Computed values

| Formula | Symmetry | experiment | Method | Bulk modulus B [GPa] |
|---|---|---|---|---|
| rock-salt YSe | #225 | bulk modulus 82 GPa (powder, high-pressure energy-dispersive XRD) | r²SCAN | 85 |